Calculated properties

Q: What does MS-B86bl give for Zr₂Mo₂CN₃ (Cmmm)?
A: The formation energy is -0.66 eV/atom.

Task: estimate the GGA-PBEsol result for barium hafnium palladium oxide (Ba₂HfPdO₆) (Fm3̄m).
Answer: formation energy -2.55 eV/atom

Q: What does r2SCAN+rVV10 give for potassium sodium rhodium bromide (K₂NaRhBr₆) (P2₁/c)?
A: The formation energy is -1.35 eV/atom.

Q: What does PBE0 give for Ba₂LaCu₂NbO₈ (I4/mcm)?
A: The formation energy is -2.47 eV/atom.

Q: What does r2SCAN meta-GGA give for LuSF (R3̄m)?
A: The formation energy is -3.23 eV/atom.

Task: estimate the HSE06 hybrid DFT result for Mg4CuAl (I422).
Answer: formation energy -0.05 eV/atom

Task: estimate the AM05 result for intermetallic Co₂NiAl₂ (R3m) (remark: doubtful: it includes the strain energy of another functional's geometry).
Answer: formation energy -0.35 eV/atom

Task: estimate the r2SCAN meta-GGA result for intermetallic YScRh₄Ga₂ (P4/mmm).
Answer: formation energy -0.93 eV/atom

Q: What does r2SCAN meta-GGA give for hafnium palladium silicide (HfPdSi) (Pnma)?
A: The formation energy is -0.98 eV/atom.

Task: estimate the rSCAN result for intermetallic TiNi₄Al₅ (P4/mmm).
Answer: formation energy -0.64 eV/atom

Q: What does r2SCAN meta-GGA give for intermetallic Mg₂ScPt₉ (R3̄m) (remark: doubtful: it includes the strain energy of another functional's geometry)?
A: The formation energy is -0.57 eV/atom.

Task: estimate the SevenNet-0 (machine-learned potential) result for TlCdFCl₂ (P2₁/m) (remark: doubtful: it includes the strain energy of another functional's geometry).
Answer: formation energy -1.43 eV/atom

Q: What does HSE06 hybrid DFT give for CsBaBiUO₇ (Imma)?
A: The formation energy is -2.32 eV/atom.

Q: What does PET-MAD-S 1.6 (machine-learned potential) give for intermetallic Pd₄Cu₃Ga (Cmmm) (ordered, space group Cmmm, 42% unlike pairs)?
A: The formation energy is -0.33 eV/atom.

Task: estimate the HSE06 hybrid DFT result for In₃Ga₄P₆As (Cm) (remark: doubtful: it includes the strain energy of another functional's geometry).
Answer: formation energy -0.41 eV/atom

Q: What does r2SCAN+rVV10 give for Cs₃HBr₂ (P3̄m1)?
A: The formation energy is -1.43 eV/atom.

Task: estimate the r2SCAN+rVV10 result for In4SeS3 (Pmn21).
Answer: formation energy -0.55 eV/atom

Q: What does r2SCAN meta-GGA give for lithium protactinium nitride (LiPaN₂) (I4₁/amd)?
A: The formation energy is -1.61 eV/atom.

Q: What does r2SCAN+U give for NiSnF6 (R-3)?
A: The formation energy is -2.59 eV/atom.

Task: estimate the DFT-LDA result for lanthanum ruthenium silicide (LaRuSi₃) (I4mm).
Answer: formation energy -0.77 eV/atom

Task: estimate the r2SCAN meta-GGA result for Ga₂Al₃BN₆ (R3).
Answer: formation energy -1.17 eV/atom

Task: estimate the GGA-PBEsol result for ordered Mg₀.₅Zn₀.₅Hf₂O₅ (Amm2).
Answer: formation energy -3.24 eV/atom

Task: estimate the GGA-PBEsol result for La2O2ClBr (P4mm).
Answer: formation energy -3.20 eV/atom

Task: estimate the r2SCAN meta-GGA result for intermetallic La₃ScIn₂ (Ibam).
Answer: formation energy -0.44 eV/atom

Q: What does r2SCAN+U give for YCoW2O8 (P2)?
A: The formation energy is -2.44 eV/atom.

Q: What does GGA-PBEsol give for ordered Ge₀.₅Sn₀.₅Pb₃C₃ (R3m)?
A: The formation energy is 1.26 eV/atom.

Q: What does r2SCAN+U give for ZnVAs2O7 (P21/c)?
A: The formation energy is -1.71 eV/atom.

Task: estimate the rVV10 result for GaClBr2 (P1).
Answer: formation energy -1.07 eV/atom

Q: What does r2SCAN meta-GGA give for intermetallic Y₂Pd₇Al₁₂ (P6̄)?
A: The formation energy is -0.81 eV/atom.

Experiment gives CaGeO3 (P-1) a formation enthalpy of -1280 kJ/mol (298 K, thermochemical tables).
Task: estimate the r2SCAN meta-GGA result for CaGeO₃ (R3̄).
Answer: formation energy -2.45 eV/atom

Task: estimate the r2SCAN+rVV10 result for gadolinium cadmium sulfide (Gd₂CdS₄) (Fd3̄m).
Answer: formation energy -1.89 eV/atom

Task: estimate the r2SCAN meta-GGA result for lanthanum yttrium tin nitride (La₂Y₄Sn₃N₂) (I4̄m2).
Answer: formation energy -1.19 eV/atom